First-principles data

r2SCAN+rVV10 run on AlP (aluminum phosphide) [P6_3mc] finished: mass density = 2.35 g/cm3, decomposition energy (negative if stable) = -559 meV/atom, atomisation energy per atom = 4.37 eV/atom [measured: AlP (zincblende, F-43m): density = 2.42 g/cm³ (298 K), cohesive energy = 198 kcal/mol]
DFT (r2SCAN) run on La2Pt4AuP3 [P-4m2] finished: Fermi-level DOS projected onto La 5d orbitals (per eV per La atom) = 0.50, Fermi-level DOS projected onto La 4f orbitals (per eV per La atom) = 0.11, Fermi-level DOS projected onto Pt 5d orbitals (per eV per Pt atom) = 0.40, Fermi-level DOS projected onto Au 5d orbitals (per eV per Au atom) = 0.095, Fermi-level DOS projected onto P 3p orbitals (per eV per P atom) = 0.45
hybrid DFT (HSE06) run on GdCoPbSi2 [Aem2], at 10 GPa finished: mean atomic volume = 17.2 Å³/atom
ωB97X run on Sn3Br4I2 [P-3m1], -1% biaxial strain in the (0001) plane finished: calculated smallest direct gap = 6.468 eV
r2SCAN+U run on MnOsSb2O6 [P21/c] finished: modulus of the antimony nuclear quadrupole coupling e²Qq/h = 348 MHz, highest-frequency Sb NQR line = 99.9 MHz
r2SCAN with HSE06 band edges run on ordered Ga0.75Al0.25N [P-43m], O incorporated on the N sublattice (O_{N}) finished: (+/0) CTL above the VBM = 3.59 eV, (+/0) CTL below the CBM = 0.04 eV
DFT-PBEsol run on Sc3LuC3 [Cc] finished: mean atomic volume = 13.5 Å³/atom
DFT (r2SCAN) run on Pt12Co3Mn [P4/mmm] finished: plasma frequency ωp = 5.60 eV, root-mean-square Fermi velocity = 4.74 ×10⁵ m/s, λ × ρ0 = 8.46 ×10⁻¹⁶ Ω m², lowest free-carrier plasma energy = 5.28 eV, ωp,max = 5.75 eV, product of resistivity and electron mean free path along the most favourable axis = 8.03 ×10⁻¹⁶ Ω m²
DFT (r2SCAN) run on ordered Sn0.1Si0.9 [Imm2] (remark: doubtful) finished: conduction-band effective mass = 0.27 m0
DFT (r2SCAN) run on α-alumina [R-3c], native O interstitial (O_{i}) finished: (+/0) CTL above the VBM = 0.55 eV, (0/2−) CTL above the VBM = 3.44 eV
r2SCAN+U run on CeYCl5 [P21/m] finished: spontaneous magnetization = 0.13 T
DFT (LDA) run on ZnLiIrMg [F222] finished: mean atomic volume = 13.5 Å³/atom
r2SCAN+rVV10 run on IrNi2Ba2 [R-3m] finished: plasma frequency ωp = 3.08 eV, root-mean-square Fermi velocity = 4.49 ×10⁵ m/s, λ × ρ0 = 23.8 ×10⁻¹⁶ Ω m², lowest free-carrier plasma energy = 1.47 eV, ωp,max = 3.62 eV, product of resistivity and electron mean free path along the most favourable axis = 17.1 ×10⁻¹⁶ Ω m²
PBE+D3 run on TiBe12 (titanium beryllide) [I4/mmm] finished: bulk elastic modulus = 138 GPa [measured: bulk modulus = 134 GPa (298 K, adiabatic)]
WC run on C38-type manganese aluminum germanide finished: calculated VBM–CBM gap = 0.00 eV [measured: band gap = 0 eV (metallic, no gap)]
DFT (r2SCAN) run on Mo2SbS2 [P21/m] finished: bulk elastic modulus = 86 GPa
r2SCAN+U run on VNi24Mg11O36 [Cmmm] finished: mass density = 5.77 g/cm3, decomposition energy (negative if stable) = 20 meV/atom
DFT (r2SCAN) run on Sr2NBr (strontium nitride bromide) [R-3m] finished: ΔEf = -1.52 eV/atom
r2SCAN+rVV10 run on Ag2CdSiTeSe3 [Cm] finished: mean atomic volume = 26.5 Å³/atom
DFT (r2SCAN) run on LiNaSb2S4 [C2] finished: ⟨q_Bader⟩(Na) = 0.86 e, ⟨q_Bader⟩(Li) = 0.92 e, ⟨q_Bader⟩(Sb) = 1.25 e, ⟨q_Bader⟩(S) = -1.07 e
DFT (r2SCAN) run on MoNiCuO5 [C2/c] finished: net spin moment = 0.00 μB/atom
r2SCAN with HSE06 band edges run on Zr2N2Se [P63/mmc], N vacancy (remark: further charges may be stable) finished: emission FWHM at 300 K for electron capture in charge state +2 = 0.34 eV
r2SCAN+U run on Ba2FeScO5 [P21/m] finished: largest sphere-integrated spin magnetisation = 3.68 μB
r2SCAN with spin–orbit coupling run on NiNaIO6 [P312], hole-type charge carriers (remark: The holes are so heavy that they may hop rather than move in bands, which the calculation assumes) finished: Seebeck coefficient at 600 K and a carrier concentration of 1e+18 cm⁻³ = 831 uV/K, Seebeck coefficient at 600 K and a carrier concentration of 1e+19 cm⁻³ = 633 uV/K, Seebeck coefficient at 600 K and a carrier concentration of 1e+20 cm⁻³ = 435 uV/K, Seebeck coefficient at 600 K and a carrier concentration of 1e+21 cm⁻³ = 242 uV/K